Co1 Nb1 Ru1 (space group P63/mmc, #194); r2SCAN + spin-orbit coupling; orbital contribution to the Nb magnetic moment with spins oriented along the c axis -0.005 μ_B; μ_orb of Nb (spins ∥ a) -0.003 μ_B; μ_orb of Co (spins ∥ a) 0.031 μ_B
Ag1 Au1 La1 (space group Immm, #71); r²SCAN; Vzz(La) 4.26 ×10²¹ V/m²; La quadrupolar asymmetry parameter ηQ 0.03; abs(CQ) for La 21.2 MHz; highest-frequency La NQR line 4.55 MHz; Vzz(Ag) 13.1 ×10²¹ V/m²; Ag quadrupolar asymmetry parameter ηQ 0.23
B2 Ca1 O6 Zr1 (space group R-3, #148); r²SCAN; formation enthalpy -3.17 eV per atom
Ca1 Si2 (space group P6/mmm, #191), on the lattice of BaSi2; PBEsol+SOC; computed bandgap energy 0.00 eV; vs experiment: unstrained Ca1 Si2 (6-layer polytype, R-3m): band gap = 0 eV (metallic, no gap)
O15 Sr5 Ta4 (space group P-3c1, #165), interstitial Sr diffusion, ion charge: 2, path: the easiest; r2SCAN on a learned potential's paths; E_mig 0.44 eV
N48 Pd1 Sc16 W15 (space group P1, #1); r²SCAN; volumetric mass density 7.61 g/cc; cohesion energy 6.25 eV per atom
PuNi4Au (space group F-43m); r²SCAN; average Bader charge of Pu 1.39 e; average Bader charge of Ni -0.19 e; average Bader charge of Au -0.64 e
Au2Pb (space group Fd-3m); r²SCAN; average Bader charge of Au -0.29 e; average Bader charge of Pb 0.58 e
Al1 Ni1 Ti1 Zn1 (space group F-43m, #216); r²SCAN; unscreened Drude ħω_p 4.46 eV; energy of the lowest plasmon mode 15.67 eV; percentage of solar radiation absorbed by an opaque slab 49 %; visible light transmittance of a 10 nm film 29 %; mean interband ε″ (800–2500 nm) 19
Ga1 Nb1 Ta1 (space group I4mm, #107); PET-OMat-S (machine-learned potential); formation enthalpy -0.17 eV per atom
Cl6 Na1 Tl2 V1 (space group C2/m, #12); r2SCAN+U+rVV10; mean combined spin moment of each V atom and the polarization it induces 2 μ_B
Ba1 N10 Si7 (space group Pc, #7); r²SCAN; Ba a-axis RMS displacement at 298 K 0.104 Å; Ba rms displacement from equilibrium along b, ⟨u_b²⟩^(1/2), at 298 K 0.101 Å; root-mean-square displacement of barium along the c axis at 298 K 0.115 Å; Si a-axis RMS displacement at 298 K 0.054 Å; Si rms displacement from equilibrium along b, ⟨u_b²⟩^(1/2), at 298 K 0.053 Å; root-mean-square displacement of silicon along the c axis at 298 K 0.051 Å